## monoclinic F₂OTe (P2₁), free holes
r2SCAN + SOC results
Seebeck coefficient at 900 K (doping 1e+18 per cm³): 777 μV/K
Seebeck coefficient at 900 K (doping 1e+19 per cm³): 578 μV/K
Seebeck coefficient at 900 K (doping 1e+20 per cm³): 381 μV/K
Seebeck coefficient at 900 K (doping 1e+21 per cm³): 188 μV/K

## rhombohedral C₄MgSi₄ (R-3m)
HSEsol results
magnetic moment: 0.0 μB/atom

## orthorhombic BiPd₄Se (Imma)
DFT (r2SCAN) results
mean Bader charge (Pd): -0.10 e
mean Bader charge (Bi): 0.57 e
mean Bader charge (Se): -0.17 e

## orthorhombic I₈K₅V (Cmmm)
r2SCAN+U+rVV10 results
electrons per atom (filled shells, K 3p): 6.0
band centre from the valence band top (filled shells, K 3p): -12.45 eV
electrons per atom (filled shells, V 3d): 3.5
band centre from the valence band top (filled shells, V 3d): -1.35 eV
electrons per atom (filled shells, I 5p): 5.6
band centre from the valence band top (filled shells, I 5p): -0.92 eV

## monoclinic Co₃FeIr₄ (C2/m), substitutional ruthenium on the iridium site, 1 in 16
hybrid DFT (HSE06) results
density of states within about 0.4 eV of the Fermi level: 0.553 states/eV per atom
spin polarisation near the Fermi level: 8.29 %
net spin moment of the cell: 47.69 μB
largest spin moment on one atom: 3.541 μB

## Y2ZnSe (Cmcm)
DFT (r2SCAN) results
electrons per atom (filled shells, Y 4d): 2.3
band centre from the Fermi level (filled shells, Y 4d): -2.31 eV
electrons per atom (filled shells, Zn 3d): 9.9
band centre from the Fermi level (filled shells, Zn 3d): -7.16 eV
electrons per atom (filled shells, Se 4p): 4.6
band centre from the Fermi level (filled shells, Se 4p): -4.86 eV

## tetragonal ordered AlP₀.₅As₀.₅ (P-4m2)
GFN1-xTB (tight binding) results
remark: without LO-TO splitting
highest zone-center phonon: 407 cm-1

## Cs4Cu3F10 (C2/m)
r2SCAN+U+rVV10 results
computed least direct gap: 2.76 eV

## beta-V2O5 (P21/m)
r2SCAN+D3(BJ) results
shortest distance from V to its first shell of neighbours: 1.575 Å
longest distance from V to its first shell of neighbours: 1.862 Å

## SnS2 (R-3m), +0.8% biaxial strain in the (0001) plane
N12-SX results
computed smallest direct gap: 2.530 eV
observed: unstrained SnS2 (CdI2 type (C6), P-3m1): smallest direct gap = 2.88 eV (direct transition, optical absorption)

## KBaAs (P-62m)
PET-OMat-S (machine-learned potential) results
remark: without LO-TO splitting
highest zone-center phonon: 162 cm-1

## a-O-Zr (33.3 at.% Zr, balance O), interstitial iron, mean over sites
hybrid DFT (HSE06) results
remark: this method failed its lab check; a learned potential made the glass
transition level below conduction band (+4/+3): 4.60 eV
transition level above valence band (+3/+2): 1.97 eV
transition level below conduction band (+3/+2): 3.24 eV
transition level above valence band (+2/+1): 3.67 eV
transition level below conduction band (+2/+1): 1.54 eV

## orthorhombic AlInMnS₄ (Imma)
hybrid DFT (HSE06) results
computed band gap: 1.3 eV

## rhombohedral BaCa₈P₆ (R-3)
MACE-MPA-0 (machine-learned potential) results
shear modulus (Hill average): 22.81 GPa
Young's modulus (Hill average): 58.04 GPa
elastic constant C11: 78.21 GPa
elastic constant C12: 34.30 GPa
elastic constant C13: 28.28 GPa
elastic constant C33: 52.97 GPa

## Cd3BeS4 (I-42m), S on Cd's site, site 2a at 0 0 0, in the growth that favours it most
r2SCAN with HSE06 band edges results
remark: further charges may be stable
formation energy with Fermi level at valence band top (charge +4): 0.88 eV
formation energy with Fermi level at valence band top (charge +3): 0.43 eV
formation energy with Fermi level at valence band top (charge +2): 0.81 eV
formation energy with Fermi level at valence band top (charge +1): 1.03 eV
formation energy with Fermi level at valence band top (charge 0): 1.71 eV
formation energy with Fermi level at valence band top (charge -1): 3.58 eV

## tetragonal PuOCl (plutonium oxide chloride) (P4/nmm)
DFT (r2SCAN) results
volume: 18 Å³/atom
observed: volume = 18.22 Å³/atom (diffraction)

## Pd₃Te₂ (110) on a Cu (111) substrate, coincidence cell 4
r2SCAN+rVV10 results
work of separation: 2.23 J/m²
shortest distance across: 2.45 Å
contact potential: -0.0186 eV

## Na3BS3 (C2/c)
DFT (r2SCAN) results
elastic constant (C46): 2.7 GPa

## tetragonal Hf₃Ru₂Ta (P4/mmm)
DFT (r2SCAN) results
unscreened plasma energy of free electrons: 4.83 eV
least unscreened plasma energy over polarisations: 3.62 eV
lowest plasmon: 20.45 eV
plasmonic quality −ε1/ε2 at 633 nm: 0.01
sunlight absorbed by an opaque piece: 42 %
daylight through a 10 nm film: 22 %

## triclinic ordered CuIn₀.₅Al₀.₅Se₀.₅S₁.₅ (10-1) surface (P1), S termination above In, S and Al, from the bulk band edges
DFT (r2SCAN) results
surface ionization energy: 5.4 eV

## Pd2Al (C2/m)
DFT (r2SCAN) results
lowest optical phonon at the zone centre (negative if imaginary): 86.28 cm⁻¹

## Ta₂Ni (101) on a Mg₃Nb₆O₁₁ (10-10) substrate
r2SCAN+rVV10 results
shortest distance across: 1.90 Å
interface dipole: 0.66 eV

## crystalline Cr deposited on a-HfO₂, with 7 O/nm² at the interface
DFT (r2SCAN) results
remark: a learned potential made the glass; this method failed its lab check
effective work function: 4.574 eV

## Pb3Cr2(PO4)4 (P21/c)
r2SCAN+U results
mean spins with what they induce (Cr): 3 μB